Computed values

Experimentally, GaAs (F-43m) has a volume of 22.59 Å³/atom (diffraction).
Task: estimate the PET-OMAD-S (machine-learned potential) result for wurtzite gallium arsenide.
Answer: volume 22.7 Å³ per atom

Q: What does r2SCAN+rVV10 give for triclinic C₂₄H₁₆Cl₄Hg₂N₆ (P-1)?
A: The volume is 11.6 Å³ per atom.

Q: What does BLYP give for orthorhombic BeHgCdTe₃ (Imm2)?
A: The volume is 33.6 Å³ per atom.

Q: What does r2SCAN+rVV10 give for monoclinic Ba₂AgSb₂ (C2/m)?
A: The volume is 34.6 Å³ per atom.

As measured, CsBi3Se5 (Pnma) has a volume of 32.86 Å³/atom (293 K, diffraction).
Q: What does HSEsol give for orthorhombic CsBi₃Se₅ (Pnma)?
A: The volume is 32.0 Å³ per atom.

Task: estimate the HSE06 result for tetragonal TaIr₃Si₂ (P4/mmm).
Answer: volume 13.8 Å³ per atom

In experiments on unstrained WAlO4 (C2/m), the volume is 9.78 Å³/atom (diffraction).
Q: What does r²SCAN give for WAlO4 (Cmmm) (+1.2% biaxial strain in the (010) plane)?
A: The volume is 10.1 Å³ per atom.

Task: estimate the r2SCAN+rVV10 result for triclinic C₈H₁₇NSSi (P-1).
Answer: volume 9.6 Å³ per atom

Task: estimate the r²SCAN result for monoclinic ordered In₀.₂Ga₀.₆Al₀.₂ (C2/m).
Answer: volume 20.2 Å³ per atom

Q: What does PBEsol give for trigonal AuAgIn₂ (P3m1) (P = 3 GPa)?
A: The volume is 19.7 Å³ per atom.

Q: What does HSE06 give for cubic cesium hexafluoronickelate(IV) (Cs₂NiF₆) (Fm-3m)?
A: The volume is 20.5 Å³ per atom.

Task: estimate the r²SCAN result for In5Ge (Cmmm).
Answer: volume 25.2 Å³ per atom

Q: What does PBEsol give for Pt3Si (Pm-3m)?
A: The volume is 14.4 Å³ per atom.

Task: estimate the PBEsol result for ZrRu5Si4 (P4/mmm).
Answer: volume 13.2 Å³ per atom

Task: estimate the r²SCAN result for orthorhombic Y₃PtSn₂ (Pnma).
Answer: volume 26.4 Å³ per atom

Task: estimate the PBEsol result for orthorhombic Hf₃ZrC₃N (Amm2).
Answer: volume 12.2 Å³ per atom

Q: What does r2SCAN+U give for tetragonal gallium vanadate (GaVO₄) (I4₁md)?
A: The volume is 9.8 Å³ per atom.

Q: What does r2SCAN+rVV10 give for C16H32O4 (P-1)?
A: The volume is 7.8 Å³ per atom.

Task: estimate the PBEsol result for orthorhombic SrLaCuS₃ (Cmcm) (ε_[010] = -0.8%, uniaxial).
Answer: volume 22.8 Å³ per atom

Q: What does LDA give for rhombohedral LaSiO (R-3m)?
A: The volume is 18.6 Å³ per atom.

Q: What does r²SCAN give for monoclinic CaLa₃Ni (C2/m)?
A: The volume is 34.2 Å³ per atom.

Task: estimate the r2SCAN+rVV10 result for orthorhombic NbNiSe₂ (Pmna).
Answer: volume 19.4 Å³ per atom

Task: estimate the r²SCAN result for L21 ScPt₂In.
Answer: volume 17.5 Å³ per atom

Measurements on Cs6OCl4 (R-3c) find a volume of 38.18 Å³/atom (diffraction).
Q: What does r2SCAN+rVV10 give for rhombohedral Cs₆OCl₄ (R-3c)?
A: The volume is 37.4 Å³ per atom.

In experiments on SnSe2 (P-3m1), the volume is 25.73 Å³/atom (diffraction).
Task: estimate the rev-vdW-DF2 result for monoclinic tin diselenide (SnSe₂) (P2₁/c).
Answer: volume 31.3 Å³ per atom

Q: What does r²SCAN give for Ag2ZnGeS2Se2 (Fmm2)?
A: The volume is 23.1 Å³ per atom.

Q: What does r²SCAN give for CsRbAg2Cd2Se4 (P-4m2) (1 + 1 superlattice)?
A: The volume is 28.5 Å³ per atom.

Task: estimate the r²SCAN result for cubic CuAl₇ (Fm-3m).
Answer: volume 15.3 Å³ per atom

Task: estimate the r²SCAN result for orthorhombic Cd₂As₂Te (P222₁).
Answer: volume 30.6 Å³ per atom

Task: estimate the PET-OMat-S (machine-learned potential) result for monoclinic Cu₂SiTe₂S (Cm).
Answer: volume 23.3 Å³ per atom

Experiment gives Li5AlO4 (Pmmn) a volume of 9.36 Å³/atom (diffraction).
Task: estimate the TPSS result for Li5AlO4 (P2/m).
Answer: volume 7.9 Å³ per atom

As measured, C2H10N2O5 (P21212) at ambient pressure has a volume of 8.26 Å³/atom (diffraction).
Q: What does HSE06+D3(BJ) give for orthorhombic C₂H₁₀N₂O₅ (P2₁2₁2) (P = 2 GPa)?
A: The volume is 7.5 Å³ per atom.